Task: estimate the r2SCAN, harmonic result for CaCN2 (R-3m, No. 166).
Answer: ω_upper/ω_lower of the lowest phonon gap (r2SCAN, 1 if none) 1.65, vibrational zero-point energy at the r²SCAN level 102.2 meV per atom and harmonic vibrational entropy at 298 K from r2SCAN 70.8 J/(mol K)
Experimentally, it has a standard entropy of 81.6 J/(mol K) (F5_1, 298 K).

Q: What does r2SCAN+rVV10 give for CuC6H8O4·2H2O (P-1)?
A: The entropy of lattice vibrations at 50 K is 25 J/(mol K), the entropy of lattice vibrations at 100 K is 72 J/(mol K), the entropy of lattice vibrations at 200 K is 170 J/(mol K), the entropy of lattice vibrations at 298 K is 252 J/(mol K), the entropy of lattice vibrations at 600 K is 470 J/(mol K) and the entropy of lattice vibrations at 1000 K is 692 J/(mol K).

Task: estimate the r2SCAN result for LaMg11Al (C2/m, No. 12).
Answer: ΔE_hull 12 meV per atom, cohesive energy (E_coh) 2.11 eV per atom, DOS at the Fermi level 0.37 per eV per atom, unenhanced Sommerfeld coefficient γ 11.4 mJ/(mol K²) and volumetric mass density 2.36 g/cm³

Task: estimate the r2SCAN result for ZrTiRu (Cmcm, No. 63).
Answer: ΔE_hull 51 meV per atom, cohesive energy (E_coh) 6.07 eV per atom, DOS at the Fermi level 0.75 per eV per atom, unenhanced Sommerfeld coefficient γ 5.31 mJ/(mol K²) and volumetric mass density 7.71 g/cm³

Task: estimate the PBEsol+DMFT result for Nb2Pd (I4/mcm).
Answer: electronic specific heat coefficient Cel/T 10.371 mJ/(mol K²)

Q: What does PET-OMAD-S (machine-learned potential) give for Ti2MoRu (Fm-3m, No. 225)?
A: The lowest zone-centre optic mode frequency (negative when imaginary) is 182.2 cm⁻¹, the αV/3 (300 K) is 7.801 ×10⁻⁶ K⁻¹, the macroscopic Grüneisen parameter at 300 K is 1.666, the heat capacity at constant pressure (300 K) is 93.44 J/(mol K) and the absolute entropy at 298.15 K is 114.88 J/(mol K).

Task: estimate the r2SCAN+rVV10 result for amorphous Si87K13 oxide (remark: a learned potential made the glass).
Answer: phonon contribution to the entropy at 300 K 1.91 k_B per atom and ZPE 99.9 meV per atom

Q: What does r2SCAN give for YMg11Al (C2/m, No. 12)?
A: The ΔE_hull is 44 meV per atom, the cohesive energy (E_coh) is 2.08 eV per atom, the DOS at the Fermi level is 0.35 per eV per atom, the unenhanced Sommerfeld coefficient γ is 10.7 mJ/(mol K²) and the volumetric mass density is 2.15 g/cm³.

Task: estimate the PBEsol+DMFT result for Ni3Sn (I4/mmm, No. 139).
Answer: electronic specific heat coefficient Cel/T 7.160 mJ/(mol K²)
Measurements on Ni3Sn (P63/mmc) find a Sommerfeld coefficient of 9 mJ/(mol K²) (from the heat capacity, on a polycrystal).

Task: estimate the PBEsol+DMFT result for TaMoInC (P-3m1, No. 164).
Answer: electronic specific heat coefficient Cel/T 5.360 mJ/(mol K²)

Task: estimate the a learned potential, harmonic, on a structure that the potential relaxed and DFT didn't result for Sc4PdZn3 (P4/mmm, No. 123).
Answer: upper-to-lower edge frequency ratio of the lowest phonon band gap (machine-learning potential, 1 if no gap) 1, zero-point energy from a machine-learned potential 28.7 meV per atom and vibrational contribution to the entropy at T = 298 K (ML potential) 281.6 J/(mol K)

Q: What does r2SCAN give for Ca8In2Bi (C2/m, No. 12)?
A: The ΔE_hull is 59 meV per atom, the cohesive energy (E_coh) is 2.64 eV per atom, the DOS at the Fermi level is 0.55 per eV per atom, the unenhanced Sommerfeld coefficient γ is 14.2 mJ/(mol K²), the volumetric mass density is 3.37 g/cm³ and the SOC-corrected formation energy is -0.472 eV per atom.

Q: What does PBEsol give for Sc2IrCu (Fm-3m)?
A: The lowest zone-centre optic mode frequency (negative when imaginary) is 106.3 cm⁻¹, the αV/3 (300 K) is 10.57 ×10⁻⁶ K⁻¹, the macroscopic Grüneisen parameter at 300 K is 1.803, the heat capacity at constant pressure (300 K) is 97.44 J/(mol K) and the absolute entropy at 298.15 K is 141.76 J/(mol K).

Q: What does PBEsol+DMFT give for Ti3TaN (Pm-3m) (on the lattice of Hf3TaN)?
A: The electronic specific heat coefficient Cel/T is 9.065 mJ/(mol K²).

Q: What does r2SCAN give for Ni3GaB (P63/mmc, No. 194)?
A: The ΔE_hull is 82 meV per atom, the cohesive energy (E_coh) is 4.86 eV per atom, the DOS at the Fermi level is 0.49 per eV per atom, the unenhanced Sommerfeld coefficient γ is 5.80 mJ/(mol K²) and the volumetric mass density is 8.23 g/cm³.

Task: estimate the PET-OMAD-S (machine-learned potential) result for WGe2 (I4/mmm, No. 139).
Answer: absolute entropy at 298.15 K 93.00 J/(mol K)